DFT results

According to HSE06, HfOSc2Ta [P4/mmm] (remark: doubtful: it includes the strain energy of another functional's geometry) has an energy of formation of -1.07 eV/atom.

According to r2SCAN, Cu2O(SO4) [C2/m] has a volume of 11.9 Å³/atom. As measured, it has a volume of 11.94 Å³/atom (diffraction).

At the r2SCAN level, a neutral S-on-Mo antisite (SMo) (next to 4 S and 2 Se) in Mo3Nb2S7Se3 [Cm] (45-atom supercell) shows a density of states within about 0.4 eV of the Fermi level of 0.347 states/eV per atom.

At the r2SCAN level, MgZrAgZn [F-43m] shows a colour CIELAB (L*) of 77, a colour CIELAB (a*) of 0.00, a colour CIELAB (b*) of -1 and a colour CIELAB (C*) of 1.

At the r2SCAN level, Ba2NNi2Sn2 [C2/m] shows a mean interband ε2 from 800 to 2500 nm of 25.

According to r2SCAN+U, AgNiF6 [R-3] has a hole mass (in the ab plane) of 1.6 m_e.

At the r2SCAN+rVV10 with HSE06 band edges level, monolayer bismuth oxyiodide supported on magnesium(0001) (remark: this method failed a lab check: a barrier's change between two contacts, against spectra) shows a hole barrier of 2.61 eV.

According to PET-OMat-S (machine-learned potential), chalcopyrite cadmium silicon diarsenide [I-42d] has a volume of 24.8 Å³/atom.

According to r2SCAN, Ca7Mg2N6 [C2/m] has a mean on site force constant (Ca) of 126 N/m, a mean on site force constant (Mg) of 161 N/m and a mean on site force constant (N) of 129 N/m.

According to r2SCAN, Ca3SnF2 [Cmcm] has an electronic permittivity of 9.12, an ionic permittivity of 12.5, a refractive index of 3.02, a birefringence of 0.576, a reflectance below the gap of 0.253 and an electronic polarisability of 23.9 Å³ per formula unit.

According to r2SCAN+rVV10 with HSE06 band edges, a vertical WSi2N4/zirconium disulfide heterostructure of monolayers (remark: unreliable, as it has next to no gap; this method failed a lab check: barrier for holes) has a hole barrier from the lower sheet into the upper of -1.34 eV.

According to r2SCAN+rVV10, iridium triarsenide (110) (Im-3)/silver indium selenide (110) (I-42d) has a work of separation of 1.19 J/m², a shortest distance across of 2.41 Å and an interface dipole of -0.44 eV.

According to HSE06, the (010) Cs2Se4Sn2Sr surface [C2/m] (8.5-Å-thick slab) (remark: doubtful: the cells may differ in a second way, such as a distortion that only some of them made, so their differences needn't come from the stated change) has a surface ionization energy of 4.46 eV.

According to r2SCAN, the (11-20) GaInO6Zn3 surface [R3m] (terminated by GaInO6Zn3 over GaInO6Zn3, from the bulk band edges) has a surface electron affinity of 4.47 eV.

At the HSE06 level, a Mg-on-Li substitution (MgLi) in trilithium niobate (Li3NbO4) [P2/c] (Wyckoff 2e, x = 0, y = 0.63, z = 0.25) (remark: further charges may be stable) shows a transition level above valence band (+1/-1) of 4.50 eV and a transition level below conduction band (+1/-1) of 0.98 eV.

At the PET-OMAD-S (machine-learned potential) level, S4SiY5 [I4/m] shows a shear modulus (Hill average) of 46.56 GPa, a Young's modulus (Hill average) of 118.9 GPa, an elastic constant C11 of 188.4 GPa, an elastic constant C12 of 50.01 GPa, an elastic constant C13 of 26.18 GPa and an elastic constant C33 of 216.5 GPa.